First-principles data

## tetragonal Cd2S2SeZn [I-4m2, No. 119], (100) facet, 4.1 Å thick film
PBEsol+D3 results
remark: doubtful: it includes the strain energy of another functional's geometry
E_surf: 0.57 J/m^2

## rhombohedral B2MgO6Sn [R-3, No. 148]
HSE06 results
computed minimum direct band gap: 6.00 eV
computed band gap including spin-orbit coupling: 5.90 eV
density: 4.51 g/cc
energy above the lowest-energy combination of other phases: -6 meV per atom

## orthorhombic caesium dimolybdate [Cmce, No. 64]
r2SCAN results
computed minimum direct band gap: 3.54 eV

## hexagonal C2TaV [P-6m2, No. 187]
PBEsol results
lowest zone-center optical phonon frequency (negative if imaginary): 143.2 1/cm

## C15 Ni2Y
r2SCAN results
total magnetic moment per atom: 0.00 μ_B/atom

## orthorhombic CuFeO5P [Pnma, No. 62]
r2SCAN results
maximal altermagnetic spin-splitting energy: 0.22 eV
mean altermagnetic spin-splitting energy ⟨ΔE⟩: 0.019 eV
energy of the lowest non-altermagnetic order relative to the lowest altermagnetic order: 23.3 meV per magnetic atom

## hexagonal IrSc6Te2 [P-62m, No. 189]
r2SCAN results
rms electron velocity at the Fermi level: 1.77 10⁵ m/s

## hexagonal boron arsenide [P6_3/mmc, No. 194], two-dimensional (2D) nanosheet, 1L
rev-vdW-DF2 results
cleavage energy: 0.30 J/m^2

## SbGaSe2Te [R3m], sheet, 1 layer
LDA results
remark: doubtful: it includes the strain energy of another functional's geometry
cleavage energy: 0.31 J/m^2

## orthorhombic AgMg2Sr [Cmcm, No. 63], wavelength: 300, thickness: 10
PBE, for the best-conducting or the mean polarisation results
lowest plasmon energy ħω_p (highest-conductivity or averaged polarization): 8.97 eV

## cubic OsRuV2 [Fm-3m, No. 225]
r2SCAN results
K0: 273 GPa

## tetragonal Ag2HgSe4Sn [I-4, No. 82]
HSE06 results
computed minimum direct band gap: 0.53 eV

## trigonal BeS3Zn2 [P3m1, No. 156], +1% biaxial strain parallel to (10-10)
PBEsol results
remark: without LO-TO splitting
highest-frequency Γ mode without LO–TO splitting: 575 1/cm

## orthorhombic CoK2MnS4 [C222, No. 21]
r2SCAN results
maximum local moment m_max: 3.39 μ_B
μ_0M_s: 0.00 T
absolute spin polarisation at the Fermi level: 99 %
lowest energy among non-FM spin configurations, referenced to FM: -300 meV per magnetic atom

## B3 beryllium selenide
PBEsol results
atomic volume: 16.9 A^3/atom

## NO3Cl [P21]
r²SCAN+rVV10 results
atomic volume: 15.9 A^3/atom

## Cu3Al [P63/mmc]
r2SCAN results
r2SCAN resistivity of a square wire of width 8 nm at 300 K: 11.6 micro-ohm cm

## trigonal AlInP2 [P3m1, No. 156], +1.6% biaxial strain parallel to (0001)
GLLB-SC results
directionally averaged hole effective mass (harmonic mean): 0.379 m_e

## cubic PtSiZr [F-43m, No. 216]
PBEsol results
VRH Poisson's ratio: 0.323
aggregate compressional wave velocity VP: 5.267 km s⁻¹
aggregate shear-wave velocity VS: 2.694 km s⁻¹
Debye temperature from elastic constants: 339.1 K

## La2Ni9Sb [Cmmm]
r2SCAN results
remark: the magnetic order is undecided
maximum local moment m_max: 0.26 μ_B
μ_0M_s: 0.07 T
absolute spin polarisation at the Fermi level: 42 %
lowest energy among non-FM spin configurations, referenced to FM: 2 meV per magnetic atom

## orthorhombic ErO6Sc3 [I2_12_12_1, No. 24], ISPIN = 1
r2SCAN results
formation enthalpy: -3.88 eV/atom

## orthorhombic Br4Rb2Sn [Cmce, No. 64]
r²SCAN+rVV10 results
density: 3.69 g/cc
energy above the lowest-energy combination of other phases: 51 meV per atom
E_coh: 3.06 eV/atom

## monoclinic CaF6Fe [Cc, No. 9]
r²SCAN+U results
density: 3.16 g/cc

## Ag2Te3Se [P-3m1]
PBEsol results
total magnetic moment per atom: 0.00 μ_B/atom

## NaCl-type zirconium monophosphide
PBE results
density: 5.49 g/cc
energy above the lowest-energy combination of other phases: 46 meV per atom
E_coh: 6.22 eV/atom
DOS(EF): 0.47 per eV per atom
expt.: density 5.43 g/cm³ (α, X-ray)

## monoclinic CdLi2O4Pd2 [C2/m, No. 12]
r2SCAN results
atomic volume: 11.4 A^3/atom

## scheelite-type silver perrhenate
r2SCAN results
atomic volume: 13.9 A^3/atom
expt.: volume 14.18 Å³/atom (297 K, diffraction)

## NdOs2Ir2B4 [P-4]
r²SCAN+rVV10 results
transport spin polarisation Pt (negative for minority spin): 0.0 %
rms electron velocity at the Fermi level: 3.20 10⁵ m/s
lowest intraband plasma frequency over all polarization directions: 1.22 eV
ρ0λ: 29.2 10⁻¹⁶ Ω m²
best-axis ρλ product: 12.4 10⁻¹⁶ Ω m²
resistivity × electron MFP, worst axis: 91.7 10⁻¹⁶ Ω m²

## dolomite-type B2O6SnSr
PBE results
formation enthalpy: -2.40 eV/atom

## tetragonal BeBiHf [P4/nmm, No. 129]
r²SCAN+rVV10 results
remark: the magnetic order is undecided
maximum local moment m_max: 0.15 μ_B
μ_0M_s: 0.06 T
absolute spin polarisation at the Fermi level: 15 %
lowest energy among non-FM spin configurations, referenced to FM: 0.0 meV per magnetic atom

## LiNbO3-type FeO3Sc
r²SCAN+U results
density: 4.54 g/cc
energy above the lowest-energy combination of other phases: 31 meV per atom

## orthorhombic F7GaNa2Ni [Imma, No. 74]
r²SCAN+U results
density: 3.79 g/cc
energy above the lowest-energy combination of other phases: 3 meV per atom